Calculated properties

| crystal | space group | case | method | remark | result | experiment |
|---|---|---|---|---|---|---|
| GeSb | Pmna | - | AM05 | doubtful: it includes the strain energy of another functional's geometry | formation energy 0.20 eV per atom | - |
| Sr<sub>3</sub>YS<sub>4</sub> | Cmmm | - | r²SCAN+rVV10 | - | ε″ (interband, 0.5 eV) 0.10; ε″ (interband, 0.75 eV) 0.05; ε″ (interband, 1 eV) 1.6; ε″ (interband, 1.25 eV) 0.90; ε″ (interband, 1.5 eV) 0.50; ε″ (interband, 2 eV) 0.43 | - |
| Th3P4-type U3As4 | I-43d | - | r²SCAN | - | 6d-projected local density of states at the Fermi level per eV per uranium atom 0.11; 5f-projected local density of states at the Fermi level per eV per uranium atom 0.83; 4s-projected local density of states at the Fermi level per eV per arsenic atom 0.004; 4p-projected local density of states at the Fermi level per eV per arsenic atom 0.072 | - |
| BiPt<sub>3</sub>O<sub>8</sub> | P6<sub>3</sub>mc | - | r²SCAN | - | mean Bi Bader volume 17.1 Å^3; mean Pt Bader volume 13.2 Å^3; mean O Bader volume 13.2 Å^3 | - |
| Ti<sub>2</sub>MnIn | P4/mmm | - | r²SCAN | - | G-modulus 51.5 GPa; modulus of elasticity 130 GPa; Poisson's ratio σ 0.26; mass per unit volume 6.56 g/cm3; incompressibility K 89.5 GPa; Ranganathan–Ostoja-Starzewski anisotropy index 0.45 | - |
| BaSrCr<sub>2</sub>O<sub>8</sub> | R-3 | - | r²SCAN | - | closest Cr–O contact distance 1.63 Å; closest Sr–O contact distance 2.54 Å; closest Ba–O contact distance 2.86 Å | - |
| Sr<sub>3</sub>Cu<sub>4</sub>Sb<sub>4</sub> | Immm | - | r²SCAN | - | nearest-neighbour spacing d(Cu–Cu) 2.52 Å; closest Cu–Sb contact distance 2.68 Å; closest Sr–Sb contact distance 3.17 Å | - |
| Na2ZnGeO4 | Pc | - | r²SCAN | - | mean Bader effective charge Q<sub>B</sub> of Na 0.87 e; mean Bader effective charge Q<sub>B</sub> of Zn 1.31 e; mean Bader effective charge Q<sub>B</sub> of Ge 2.42 e; mean Bader effective charge Q<sub>B</sub> of O -1.37 e | - |
| Fe<sub>3</sub>Rh<sub>4</sub>Si | I4/mmm | - | r²SCAN | - | 11 component of the elastic stiffness tensor in Voigt notation 336 GPa; 12 component of the elastic stiffness tensor in Voigt notation 150 GPa; 13 component of the elastic stiffness tensor in Voigt notation 185 GPa; 33 component of the elastic stiffness tensor in Voigt notation 269 GPa; 44 component of the elastic stiffness tensor in Voigt notation 105 GPa; 66 component of the elastic stiffness tensor in Voigt notation 113 GPa | - |
| hexagonal HgO | - | +4.5% equibiaxial strain in (11-20) | HSE06+D3(BJ) | - | computed band gap 2.84 eV | unstrained HgO (Pnma): band gap = 1.9 eV (powder) |
| TiSe<sub>2</sub>O<sub>5</sub> | C2/c | - | r²SCAN+U+rVV10 shifted to the HSE06 gap | - | n<sub>∞</sub> 2.35; ε<sub>inf</sub> 5.54; index of refraction at 589 nm 2.56; long-wavelength birefringence 0.378; birefringence (λ = 589 nm) 0.648; ν<sub>d</sub> 6.7 | - |
| Li<sub>2</sub>CaO<sub>2</sub> | P-3m1 | - | MS2 | doubtful: it includes the strain energy of another functional's geometry | formation energy -2.27 eV per atom | - |
| MnCo3H4 | Pm-3m | - | r²SCAN | - | mean Bader effective charge Q<sub>B</sub> of Mn 0.82 e; mean Bader effective charge Q<sub>B</sub> of Co 0.22 e; mean Bader effective charge Q<sub>B</sub> of H -0.37 e | - |
| NaU(SO<sub>4</sub>)<sub>2</sub>·H<sub>2</sub>O | P3<sub>2</sub>21 | - | r²SCAN+U shifted to the HSE06 gap | - | ordinary refractive index at 589 nm 1.66; real part of the refractive index for E ∥ c at 589 nm 1.68 | - |
| SnPtO4 | Cmmm | (100) surface, 13.1 Å film | PBEsol | - | computed band gap 0.00 eV | - |
| Cs<sub>4</sub>FeO<sub>3</sub> | P-1 | - | r²SCAN+U+rVV10 | without LO-TO splitting | highest phonon wavenumber at q = 0 (without LO–TO splitting) 561 cm^-1 | - |